Computed values

Calculations on SrPt4B in No. 191 with DFT (r2SCAN) yield a density of 14.6 g/cm³.
Calculations on EuPtGe3 in No. 107 with DFT (r2SCAN) yield a field gradient Vzz (Eu) of 1.83 ×10²¹ V/m², a field gradient's asymmetry (Eu) of 0.00, a quadrupole coupling size (Eu) of 40.1 MHz and a highest NQR line (Eu) of 12.0 MHz.
With hybrid DFT (HSE06), we obtain for C16H22N2O4S in P1 a calculated band gap of 2.52 eV.
With DFT (r2SCAN), we obtain for CaMg2N2 in No. 164 a volume of 13.0 Å³ per atom.
With HSE06+D3, we obtain for P4O6 in P21/m a net moment of 0.00 μB per atom.
With DFT (PBEsol), we obtain for Ca2CdPSb in No. 36 (ε_[100] = +1%, uniaxial) a calculated band gap of 0.80 eV.
Calculations on La12Co5Ge in No. 71 with DFT (r2SCAN) yield a states at the Fermi level per eV per atom of its element (La 5d) of 0.61, a states at the Fermi level per eV per atom of its element (La 4f) of 0.064, a states at the Fermi level per eV per atom of its element (Co 3d) of 0.34, a states at the Fermi level per eV per atom of its element (Ge 4s) of 0.014 and a states at the Fermi level per eV per atom of its element (Ge 4p) of 0.27.
With DFT (r2SCAN), we obtain for Sc3ZnAl3Si2 in P-62m a permittivity at 633 nm (ε1) of 7.5 and a permittivity at 633 nm (ε2) of 23.
With r²SCAN+rVV10, we obtain for Tl3Cr2O8 in R-3m a mean electron mass of 7.40 electron masses.
With r²SCAN+rVV10 with HSE06 band edges, we obtain for F-43m AlSb(110) on I4/m Ba2CaWO6(112) a valence offset (film less substrate) of 3.42 eV and a conduction offset (film less substrate) of 0.73 eV.
Calculations on CaCr(PO4)2 in No. 12 with r²SCAN+U yield a volume of 11.7 Å³ per atom.
With DFT (r2SCAN), we obtain for AgRuO4 in No. 82 an elastic constant (C16) of -0.6 GPa.
With HISS, we obtain for the (100) surface of HfNi2Si2 in P4/nmm (5.5 Å film) a density of states within about 0.2 eV of the Fermi level of 0.403 states/eV per atom.
With PET-MAD-S 1.6 (machine-learned potential), we obtain for YCu2P2 in P-3m1 (remark: without LO-TO splitting) a top optical phonon of 343 cm⁻¹.
In experiments on Fe5Si3 (P63/mcm), the bulk modulus is 172 GPa (Synchrotron XRD to 96 GPa). With DFT (r2SCAN), we obtain for Fe5Si3 in I4/mcm a log moment slope with log volume of 1.02 and a hydrostatic bulk modulus of 186 GPa.
Calculations on rhombohedral InGaZnO4(11-20) grown on rhombohedral In6WO12(11-20) with r²SCAN+rVV10 with HSE06 band edges yield a valence offset (film less substrate) of 0.40 eV and a conduction offset (film less substrate) of -0.33 eV.
Calculations on tetragonal Ba2PbO4(001) grown on SiC(100) (F-43m) with r²SCAN+rVV10 with HSE06 band edges yield a valence offset (film less substrate) of -1.26 eV and a conduction offset (film less substrate) of -1.08 eV.
Calculations on CsAgSnCl6 in P312 with r²SCAN+rVV10 yield a nearest neighbours (Sn–Cl) of 2.45 Å, a nearest neighbours (Ag–Cl) of 2.73 Å and a nearest neighbours (Cs–Cl) of 3.42 Å.
With r²SCAN + SOC, we obtain for electrons in HgCdTe2 in R3m (remark: The undoped crystal's own electrons and holes change the coefficient by 10 μV/K or more up to 10¹⁸ per cm³ at 600 K and up to 10¹⁹ at 900 K, and the second set's often at heavier doping and lower temperature too. Those values hang on the gap, and on giving electrons and holes the same relaxation time. r2SCAN can close a real gap. HSE06 gives these bands a gap of 0.32 eV) a Seebeck coefficient at 900 K (doping 1e+18 per cm³) of -71 μV/K and a Seebeck coefficient at 900 K (doping 1e+19 per cm³) of -97 μV/K.
With r²SCANh, we obtain for LiSr2InB4O10 in No. 14 (remark: without LO-TO splitting) a top optical phonon of 1447 cm⁻¹.
With r²SCAN+rVV10, we obtain for non-crystalline As38Ge32Te30 (remark: a learned potential made the glass; this method failed its lab check; its conductivities tend to be low) a Allen-Feldman thermal conductivity (600 K) of 0.167 W/(m K).
With hybrid DFT (HSE06), we obtain for the (111) antifluorite Sr2Si surface (Sr-terminated, with Si beneath, from the bulk band edges) a surface ionization energy of 2.58 eV.
With DFT (r2SCAN), we obtain for SrCa2CuF8 in No. 2 a vibrational free energy (50 K) of 46 meV/atom, a vibrational free energy (100 K) of 43 meV/atom, a vibrational free energy (200 K) of 31 meV/atom, a vibrational free energy (298 K) of 9 meV/atom, a vibrational free energy (600 K) of -99 meV/atom and a vibrational free energy (1000 K) of -300 meV/atom.
Calculations on In3N2As in No. 139 with DFT (PBEsol) yield a volume of 16.2 Å³ per atom.
With r²SCAN+SOC, we obtain for PbSn2ZnS4 in Cm a mean electron mass of 0.46 electron masses.
Calculations on Z phase (NbCrN) (strained +4.5% in shear between [100] and [001]) with DFT (r2SCAN) yield a lowest optical phonon at the zone centre (negative if imaginary) of 141.3 cm⁻¹.
With CHGNet 0.3.0 (machine-learned potential), we obtain for the (001) Ti2Nb3N5 surface in No. 12 (film thickness 9.7 Å) a surface energy of 0.77 J/m².
With r²SCAN+rVV10, we obtain for Ba2Au3SnSb4 in P-4m2 an interband ε2 (0.5 eV) of 35, an interband ε2 (0.75 eV) of 17, an interband ε2 (1 eV) of 21, an interband ε2 (1.25 eV) of 19, an interband ε2 (1.5 eV) of 19 and an interband ε2 (2 eV) of 19.
Calculations on Cu2SiTe3 in No. 9 (temperature: 900, bands: hse06, carriers: electrons, doping: 19) with strained cells' stresses (r²SCAN) yield a longitudinal modulus, as AMSET was given it of 96 GPa.
Calculations on monolayer α-In2Se3 (octahedral In down) contacted by PtTe with r²SCAN+rVV10 yield a unrelaxed work of separation of 0.372 J/m², a spacing of 3.086 Å, a work function of the contact of 4.769 eV and a change of vacuum level on adding the sheet of -0.844 eV.
With r²SCAN with HSE06 band edges, we obtain for niobium substituting for molybdenum in Al2MoO6 in No. 136 (remark: further charges may be stable) a zero phonon line (electron capture at charge 0) of 1.79 eV, a relaxation energy (electron capture at charge 0) of 0.87 eV, a mean phonon energy (electron capture at charge 0) of 61 meV, a lower bound on the Huang Rhys factor (electron capture at charge 0) of 14.3, a classical barrier to nonradiative capture (electron capture at charge 0) of 0.25 eV and an emission peak if radiative (electron capture at charge 0) of 0.93 eV.
Calculations on Ba2BiSbO6 in No. 148 (constrained to the Sr2BiSbO6 lattice) with DFT (PBEsol) yield a lowest optical phonon at the zone centre (negative if imaginary) of 51.85 cm⁻¹.